Computed values

compound; space group; case; functional; remark; result; experiment
(101) LaIr2Ge2 surface; P4/nmm, #129; terminated by half a plane of La over IrGe; r²SCAN; -; scalar surface stress ½ Tr f (positive if tensile) 1.7 N/m; -
HfZrTiPd4As4; Pm; -; r²SCAN; -; ΔH_f -0.84 eV per atom; -
MgMnO(PO4); Cc, #9; -; r2SCAN+U; -; m_h* along c 1.2 m_0; -
Sr2ScMoO6; P-1, #2; -; r2SCAN+U; -; "electron effective mass m_n* (density of states) 1.9 m_0; conduction band effective density of states N_c at 300 K 6.7e+19 per cm³; gap to the next-higher conduction band in the same spin channel 0.11 eV; effective mass (holes) 5.9 m_0; hole density-of-states effective mass 15 m_0; valence band effective density of states N_v at 300 K 1.5e+21 per cm³"; -
Na3FeO3; P21/c, #14; -; r2SCAN+U; -; "upper limit of the phonon spectrum 709 cm^-1; average phonon frequency ⟨ω⟩ 288 cm^-1; Θ_D from the first moment of the phonon DOS 552 K; largest phonon band gap 165 cm^-1; phonon zero-point energy E_ZP 53.5 meV atom⁻¹; specific heat capacity at constant volume c_V (T = 298 K) 0.843 J/(g K)"; -
Zr2CuAs; Amm2, #38; -; r²SCAN; -; "V_zz(Cu) 2.91 ×10²¹ V/m²; EFG asymmetry (Cu) 0.19; magnitude of C_Q(Cu) 15.5 MHz; highest NQR transition frequency for Cu 7.79 MHz; V_zz(As) -3.67 ×10²¹ V/m²; EFG asymmetry (As) 0.78"; -
C4H8N3O4As; P1, #1; -; HSE06+D3; -; "ρ 2.006 g/cm^3; nearest-neighbor distance averaged over all atoms 1.174 Å; a-axis length 4.585 Å; c 6.739 Å; average nearest-neighbor distance at the 4-coordinate As site 1.643 Å"; -
Ca2Pd2In; Immm, #71; -; vdW-DF-C09; -; density of states within about 0.4 eV of the Fermi energy 0.535 states/eV per atom; -
Sb3AsNb4O16; P1, #1; -; PBEsol; doubtful; directionally averaged hole effective mass (harmonic mean) 1.327 m_0; -
Zn3WO6; C2/c, #15; -; r²SCAN; -; "ρ 7.01 g/cm^3; decomposition energy ΔE_d (compound minus competing phases) 56 meV atom⁻¹; crystal binding energy relative to isolated atoms 4.83 eV per atom"; -
Li2Mg2P3O9N; P213, #198; sulfur-on-oxygen substitution, Wyckoff position 12b at (0.01, 0.89, 0.21); HSE06; -; "ε(+/0) − E_v 1.54 eV; E_c − ε(+/0) 5.91 eV"; -
Hf2Ge; I4/mcm, #140; under +3% shear between [001] and [110]; r²SCAN; without LO-TO splitting; top zone-centre optical mode 252 cm^-1; -
MgTa2Se6; Imm2; -; PBEsol; -; minimum optical phonon frequency ω_min at the Γ point (imaginary modes negative) -40.63 cm^-1; -
Ba3LuYS6; R-3c; -; r2SCAN+rVV10; -; "magnitude of C_Q(Lu) 502 MHz; highest NQR transition frequency for Lu 108 MHz; V_zz(Y) -8.38 ×10²¹ V/m²; EFG asymmetry (Y) 0.00; V_zz(S) -1.39 ×10²¹ V/m²; EFG asymmetry (S) 0.89"; -
RbNb(AsO4)2; C2/m, #12; -; r²SCAN; -; elastic stiffness C46 -9.1 GPa; -
rhombohedral InSe(0001)/tetragonal AlInP2(100) [zincblende (110)] interface; -; -; r2SCAN+rVV10; -; "work of separation W_sep 0.21 J/m2; shortest interatomic distance across the interface 3.32 Å; interface dipole potential step ΔV -0.07 eV"; -
Pd8AuAl2; C2/m, #12; -; r²SCAN; -; "elastic stiffness C44 64.8 GPa; elastic stiffness C55 31.3 GPa; elastic stiffness C66 75.2 GPa; elastic stiffness C15 -16.7 GPa; elastic stiffness C25 9.7 GPa; elastic stiffness C35 10.8 GPa"; -
BaAu2GeTe4; I222, #23; electron carriers; HSE06 with spin–orbit coupling; -; maximum power factor per unit relaxation time (PF/τ) for Seebeck magnitudes ≥ 100 μV/K at 900 K 9.9 ×10¹⁰ W/(m K² s); -
β-vanadium pentoxide; -; -; PET-MAD-S 1.6+D3(BJ) (machine-learned potential); without LO-TO splitting; top zone-centre optical mode 1057 cm^-1; highest zone-centre phonon = 1017 cm⁻¹ (powder, Raman spectroscopy)
RbCdZrF7; Cmcm, #63; -; r²SCAN; -; average electron effective mass 0.64 m_0; -
YMnO3 (yttrium manganite); P63cm, #185; -; SCAN; -; calculated direct band gap 1.23 eV; optical gap = 1.28 eV (hexagonal, single crystal, 298 K, absorption edge)
Ba3PbW2O6F8; P1, #1; -; r2SCAN0; -; calculated smallest direct gap 5.889 eV; -
bilayer with CdBr2 on top of HfSSe; -; -; r2SCAN+rVV10 with HSE06 band edges; -; conduction-band offset (CdBr2 minus HfSSe) 1.26 eV; -
CaCuAl2; Cmcm; -; r²SCAN; -; "unscreened free-carrier plasma energy ħω_p 4.87 eV; lowest bare plasma energy over all polarisations 4.22 eV; energy of the lowest-lying plasmon 13.17 eV; solar absorptivity of the opaque material 41 %; VLT (10 nm film) 23 %; hyperbolic spectral bandwidth Δ(ħω) 0.00 eV"; -
La3YS4; Cmmm, #65; -; HSE06; -; calculated energy band gap 0.00 eV; -
Y2CuAu4Al3; P-4m2; -; r²SCAN; -; "ε_1 at 633 nm -11; imaginary permittivity ε″ at 633 nm 9.3"; -
Ag2ZnAl; Pmm2, #25; -; r²SCAN; -; "V_zz(Zn) -2.58 ×10²¹ V/m²; EFG asymmetry (Zn) 0.35; magnitude of C_Q(Zn) 7.63 MHz; highest NQR transition frequency for Zn 2.24 MHz; V_zz(Al) -1.54 ×10²¹ V/m²; EFG asymmetry (Al) 0.10"; -
CsMgAgSe2; Cmme; -; vdW-DF-cx; -; ΔH_f -0.97 eV per atom; -
ordered Hf0.75Zr0.25S2; R-3m, #166; aluminum-on-zirconium substitution; HSE06; -; "ε(+/−) − E_v 0.33 eV; E_c − ε(+/−) 1.37 eV"; -
LaGaIrO6; P-31c, #163; -; r²SCAN; -; "d_NN(Ir–O) 1.93 Å; d_NN(Ga–O) 1.98 Å; d_NN(La–O) 2.44 Å"; -
Fe2Ta2Te5Se; Pm, #6; -; r2SCAN+D3(BJ); -; "ρ 7.829 g/cm^3; nearest-neighbor distance averaged over all atoms 2.608 Å; a-axis length 7.393 Å; cell length b 3.629 Å; c 10.02 Å; ∠(a, c) of the conventional cell 110.1 °"; -
Sc4MgPd5; P4/mmm, #123; -; r²SCAN; -; "interband ε_2 at 0.5 eV 52; interband ε_2 at 0.75 eV 24; interband ε_2 at 1 eV 18; interband ε_2 at 1.25 eV 11; interband ε_2 at 1.5 eV 8.6; interband ε_2 at 2 eV 5.8"; -